DFT results

When tetragonal K2CsAsS4 [I-42m] is calculated with HSE, the calculated direct band gap is 3.31 eV and the calculated electronic band gap Eg with SOC included is 3.29 eV.

When triclinic Ba6Al4B14O33 [P-1] is calculated with HSEsol, the calculated direct band gap is 6.27 eV.

We ran r2SCAN+U on rhombohedral WMnO3 [R-3] and found that its calculated direct band gap is 1.26 eV and its calculated electronic band gap Eg with SOC included is 1.17 eV.

When monoclinic PdCsP2O7 [C2] is calculated with HSE, the calculated direct band gap is 2.48 eV.

When orthorhombic Tl4FrBr5 [Immm] is calculated with HSE, the calculated direct band gap is 3.32 eV, the calculated electronic band gap Eg with SOC included is 3.02 eV and the calculated direct gap Eg,dir with spin-orbit coupling included is 3.07 eV.

We ran r²SCAN on orthorhombic SnIn2ZnN4 [Cmc2_1] and found that its calculated direct band gap is 0.24 eV.

Experiment gives Mg3BN3 (tetragonal, high-pressure phase) a density of 2.8 g/cm³ (calculated from lattice parameters). When Mg3BN3 [P4/mmm] is calculated with HSE, the calculated direct band gap is 1.60 eV, the density ρ is 2.80 g/cm³ and the formation energy with respect to competing phases is 91 meV atom⁻¹.

We ran HSE on tetragonal CdHg2MgSe4 [I-42m] and found that its calculated direct band gap is 1.13 eV.

When trigonal Ta3SeIBr6 [P3m1] is calculated with HSE, the calculated direct band gap is 1.52 eV, the calculated electronic band gap Eg with SOC included is 1.53 eV and the calculated direct gap Eg,dir with spin-orbit coupling included is 1.53 eV.

Measurements on HfCuCsS3 (Cmcm) find a band gap of 1.7 eV (powder, diffuse reflectance). When orthorhombic HfCuCsS3 [Cmcm] is calculated with HSE, the calculated direct band gap is 1.67 eV, the calculated electronic band gap Eg with SOC included is 1.67 eV and the calculated direct gap Eg,dir with spin-orbit coupling included is 1.67 eV.

We ran HSE on orthorhombic VInNa2F8 [Cmmm] and found that its calculated direct band gap is 3.71 eV.

When monoclinic Mn4AgO8 [P2/m] is calculated with HSE, the calculated direct band gap is 2.05 eV.